At the r²SCAN+U level, CaNiP2O7 (P-1, #2) (T = 300 K) shows a median mean free path Λ of thermal energy carriers of 5.6 nm, a median group velocity of heat-carrying phonons of 3.0 km s⁻¹ and a median phonon lifetime (heat-carrying modes) of 1.9 ps.
According to DFT (r2SCAN), SrAuZn$_2$Sn (I4mm, tetragonal) has a worst-axis ρ$_{0λ}$ of 16.6 ×10⁻¹⁶ Ω m².
According to DFT (r2SCAN), Li$_2$Mn$_2$GaTe$_5$ (P1, triclinic) (transition: Curie) has an energy of the disordered local moment (DLM) state above the ordered state of 55 meV per spin, a fraction of the local moment magnitude retained in the spin-disordered state of 99 % and a pressure change on spin disordering of 0.0 GPa.
According to DFT (r2SCAN), BaNiIr$_2$ (R3m, rhombohedral) has a zz component of the Ba electric-field-gradient tensor in its principal axis system of -18.6 ×10²¹ V/m², a η$_Q$(Ba) of 0.00, an absolute value of the nuclear quadrupole coupling constant of barium of 106 MHz, a highest-frequency Ba NQR line of 53.2 MHz, a zz component of the Ni electric-field-gradient tensor in its principal axis system of 3.30 ×10²¹ V/m² and a η$_Q$(Ni) of 0.00.
According to r²SCAN+rVV10, MgPu2Cl6 (C2/m) has an electron effective mass along the b axis of 3.4 mₑ, an electron m* at 24° relative to [101] of 6.6 mₑ and an electron m* at 4° relative to [10−1] of 28 mₑ.
According to DFT (r2SCAN), SrAu$_2$GaSn (I-4m2, tetragonal) has a zz component of the Sr electric-field-gradient tensor in its principal axis system of 4.60 ×10²¹ V/m², a η$_Q$(Sr) of 0.00, an absolute value of the nuclear quadrupole coupling constant of strontium of 33.9 MHz, a highest-frequency Sr NQR line of 5.65 MHz, a zz component of the Ga electric-field-gradient tensor in its principal axis system of -3.44 ×10²¹ V/m² and a η$_Q$(Ga) of 0.00.
According to hybrid DFT (HSE06), the (110) surface of MoRh3Zn2 (P4/mmm) (4.0 Å film) (remark: doubtful: it includes the strain energy of another functional's geometry) has a surface formation energy of 2.16 J/m².
At the DFT (r2SCAN) level, Cr$_3$Co (Pm-3n, cubic) shows a shear elastic modulus of 107 GPa, an elastic modulus (E) of 252 GPa, a Poisson coefficient of 0.18, a D$_{calc}$ of 7.61 g/cm³, a bulk modulus of 131 GPa and a universal anisotropy index A^U of 0.21.
At the r²SCAN with HSE06 band edges level, the $\mathrm{O_{i}}$ defect in Ga$_2$GeO$_5$ (Cmcm, orthorhombic) shows a (3+/2+) defect level above the top of the valence band of 0.80 eV, a (3+/2+) defect level below the bottom of the conduction band of 3.75 eV, a (2+/1+) defect level above the top of the valence band of 1.27 eV, a (2+/1+) defect level below the bottom of the conduction band of 3.27 eV, a (1+/0) defect level above the top of the valence band of 1.81 eV and a (1+/0) defect level below the bottom of the conduction band of 2.74 eV.
According to LAK, CdI2-type ZrSe$_2$ has a formation enthalpy of -1.51 eV/atom.
According to PET-OMAD-S (machine-learned potential), NaInSi (P4/nmm, tetragonal) (remark: without LO-TO splitting) has a top zone-centre optical mode of 273 cm-1.
At the DFT (r2SCAN) level, NiAsO$_2$ (P2/c, monoclinic) shows a formation enthalpy of -0.94 eV/atom.
According to DFT (PBEsol), the (103) Ni$_5$Pd$_2$Cu surface (P4/mmm, tetragonal) has a surface formation energy of 2.04 J/m².
According to DFT (r2SCAN), the $\mathrm{Sn_{In}}$-$\mathrm{Se_{P}}$ complex in InP has a ΔE relative to the closest pair (lowest found, q = +2, d = 4.9 Å) of -0.29 eV.
At the DFT (r2SCAN) level, YPd$_2$Cu (Fmmm, orthorhombic) shows a unit-cell edge length a of 5.920 angstrom, a unit-cell parameter b of 5.914 angstrom, a c-axis length of 7.742 angstrom, a D$_{calc}$ of 8.950 g/cm³, a mean nearest-neighbor separation of 2.850 angstrom and a mean nearest-neighbour (NN) distance of yttrium for a coordination number of 12 of 2.886 angstrom.
At the DFT (r2SCAN) level, SrRu$_2$Ge$_3$ (Cmcm, orthorhombic) shows a width of the hyperbolic frequency range of 0.00 eV and an avg. Im ε$_{inter}$ for λ from 800 to 2500 nm of 36.
According to r²SCAN+U, EuCuP (P6$_3$/mmc, hexagonal) has a Curie transition temperature of 45 K. In the lab, EuCuP (P63/mmc) shows a Curie temperature of 31 K (for Eu, roughly, of the Eu moments, from the specific heat, on a single crystal).
At the r²SCAN shifted to the HSE06 gap level, Na$_5$RhO$_4$ (C2/m, monoclinic) shows a calculated absorption threshold measured from the band-gap energy of 0.15 eV, an E$_{onset}$ (direct absorption, α = 10/μm) of 3.01 eV, an absorption coefficient at 589 nm from direct transitions of 1.7 per μm and an ideal solar cell efficiency for a 0.5 μm thick absorber with direct absorption only of 14.1 %.
At the DFT (r2SCAN) level, ZrCoZnIn (F-43m, cubic) shows a volume of 16.5 Å3/atom.
At the DFT (r2SCAN) level, CaZnSnF6 (P312) shows an absolute value of the nuclear quadrupole coupling constant of zinc of 2.13 MHz, a highest-frequency Zn NQR line of 0.640 MHz, a zz component of the Sn electric-field-gradient tensor in its principal axis system of -0.167 ×10²¹ V/m², a η$_Q$(Sn) of 0.00, a zz component of the F electric-field-gradient tensor in its principal axis system of 6.00 ×10²¹ V/m² and a η$_Q$(F) of 0.64.
According to DFT (PBEsol), Cu$_2$CdGeTe$_4$ (I-42m, tetragonal) has a formation enthalpy of -0.14 eV/atom.
At the r²SCAN+rVV10 level, Rb$_2$Mg$_2$S$_3$ (C2/m, monoclinic) shows a C$_{11}$ of 67.6 GPa, a C$_{12}$ of 14.6 GPa, a C$_{13}$ of 14.0 GPa, a C$_{22}$ of 59.7 GPa, a C$_{23}$ of 22.7 GPa and a C$_{33}$ of 53.8 GPa.
At the r²SCAN+SOC level, ordered Zr$_{0.5}$Ti$_{0.5}$Co (Fm-3m, cubic) shows a magnetic moment of 0.46 μB/atom.
At the AM05 level, YCo2P2 (P-3m1) shows a density of states within about 0.4 eV of the Fermi energy of 0.678 states/eV per atom.